Calculated properties

hexagonal tungsten carbide (space group P6̄m2, no. 187), P = 7.5 GPa / PET-OMat-S (machine-learned potential) / volume 10.4 Å3/atom; vs observed: WC (P-6m2) at ambient pressure: volume 10.32 Å³/atom (diffraction)
ScInN₂ (space group P4/mmm, no. 123), (001)-plane biaxial strain: -2% / r2SCAN / volume 11.8 Å3/atom
VGa (space group I41/amd) / r2SCAN / volume 13.8 Å3/atom
RbTe (space group P6̄2m, no. 189) / r2SCAN / volume 48.3 Å3/atom